1. Sc2CrFeSi2 (P21/m), double counting: fixed, kelvin: 600: PBEsol+DMFT at 600 K with a fixed double counting share of the density of states projected onto magnetic ions at the poorer gap edge in dynamical mean-field theory (0 if there is no gap or a wide band sets it) 0.0 %
2. RbBBrF3 (C2/m): r2SCAN+rVV10 magnetization M 0.0 μB per atom
3. RbTi2(PO4)3 (R-3c): r²SCAN ΔHf -2.8 eV per atom
4. B2 cesium chloride: DFT-LDA cell volume per atom 31 Å³ per atom; vs observed: volume = 35.04 Å³/atom (diffraction)